According to hybrid DFT (HSE06), C$_{26}$H$_{30}$Cu$_{2}$N$_{4}$O$_{10}$ [P$\bar{1}$] has a computed electronic band gap of 4.00 eV.

At the DFT (r2SCAN) level, MgVRhIr [F$\bar{4}$3m] shows a computed electronic band gap of 0.00 eV.

At the hybrid DFT (HSE06) level, Ba$_{7}$Ru$_{4}$O$_{15}$Br$_{2}$ [R$\bar{3}$m] shows a computed electronic band gap of 0.41 eV.

According to r2SCANh, XeCl$_{2}$ [I4/mmm] has a computed electronic band gap of 4.30 eV.

At the hybrid DFT (HSE06) level, wülfingite (Zn(OH)$_{2}$) shows a computed electronic band gap of 4.93 eV.

According to DFT (r2SCAN), BaNiPdGa [R3m] has a computed electronic band gap of 0.00 eV.

At the hybrid DFT (HSE06) level, BaPd$_{2}$P$_{2}$ [P4/mmm] (in the CaPd$_{2}$P$_{2}$ lattice) shows a computed electronic band gap of 0.00 eV.

At the hybrid DFT (HSE06) level, Ag2Au2Ge [C2/m] shows a computed electronic band gap of 0.00 eV.

According to hybrid DFT (HSE06), C$_{16}$H$_{12}$Ca$_{3}$N$_{2}$O$_{16}$ [P$\bar{1}$] has a computed electronic band gap of 4.28 eV.

According to hybrid DFT (HSE06), CsRbBi$_{2}$O$_{4}$ [C2] has a computed electronic band gap of 3.26 eV.

According to GAM, Cs$_{2}$RbMg$_{12}$As$_{9}$ [Cmmm] has a computed electronic band gap of 1.14 eV.

According to DFT (PBEsol), ordered Mg$_{0.25}$Cd$_{0.75}$Te [Pmm2] has a computed electronic band gap of 1.03 eV.

At the GW (G₀W₀@PBEsol) level, Na$_{2}$TlNbO$_{4}$ [I$\bar{4}$2m] shows a computed electronic band gap of 4.82 eV.

According to DFT (r2SCAN), Y$_{4}$Cu$_{7}$O$_{16}$ [P$\bar{1}$] has a computed electronic band gap of 0.13 eV.

In experiments on CsTbCdSe3 (Cmcm), the band gap is 2.67 eV (single crystal, (010) face). According to PBE0, CsTbCdSe$_{3}$ [Cmcm] (remark: 4f levels left out) has a computed electronic band gap of 3.72 eV.

According to HSEsol, Ir$_{7}$In [Fm$\bar{3}$m] has a computed electronic band gap of 0.00 eV.

According to hybrid DFT (HSE06), Ge2N2O [Cmc21] has a computed electronic band gap of 4.45 eV.

In experiments on BaSe3 (P-421m), the band gap is 1.6 eV (powder, optical absorption edge). According to M06-2X, BaSe$_{3}$ [Cmcm] has a computed electronic band gap of 3.08 eV.

At the hybrid DFT (HSE06) level, Y$_{2}$HfC$_{3}$ [I4/mmm] shows a computed electronic band gap of 0.00 eV.

According to HISS+SOC, In$_{2}$Al$_{5}$Sb$_{7}$ [I$\bar{4}$m2] has a computed electronic band gap of 1.54 eV.

At the hybrid DFT (HSE06) level, PbFeIn2O6 [R3] shows a computed electronic band gap of 0.00 eV.

At the DFT (r2SCAN) level, BeCd$_{4}$Se$_{5}$ [I$\bar{4}$] shows a computed electronic band gap of 1.48 eV.

At the DFT-LDA level, Ti$_{3}$CrSe$_{8}$ [P$\bar{3}$m1] shows a computed electronic band gap of 0.00 eV.

According to r2SCAN+U, HoMnTeO$_{6}$ [C2/c] (remark: 4f levels left out) has a computed electronic band gap of 1.61 eV.

According to hybrid DFT (HSE06), Na2ZnMnCl6 [R3] has a computed electronic band gap of 4.18 eV.

At the hybrid DFT (HSE06) level, TiRhP [Pnma] shows a computed electronic band gap of 0.00 eV.

At the mBEEF level, Ti$_{3}$Mo$_{5}$ [P4/mmm] shows a computed electronic band gap of 0.00 eV.

At the r2SCAN+U level, Ba$_{2}$CeMnO$_{5}$ [Cmc2$_{1}$] shows a computed electronic band gap of 1.33 eV.

According to N12-SX, Y$_{4}$Sb$_{3}$Bi [Pm$\bar{3}$m] has a computed electronic band gap of 0.00 eV.

Measurements on YNbO4 (monoclinic fergusonite, C2/c) find a band gap of 4.56 eV (powder, 300 K, diffuse reflectance). At the GW (G₀W₀@r2SCAN) level, tetragonal YNbO$_{4}$ [I4$_{1}$/a] shows a computed electronic band gap of 6.01 eV.

At the hybrid DFT (HSE06) level, Y$_{5}$Tc$_{2}$O$_{12}$ [C2/m] shows a computed electronic band gap of 1.21 eV.

According to vdW-DF-C09, ordered Ge$_{0.25}$Si$_{0.75}$ [R$\bar{3}$m] has a computed electronic band gap of 0.52 eV.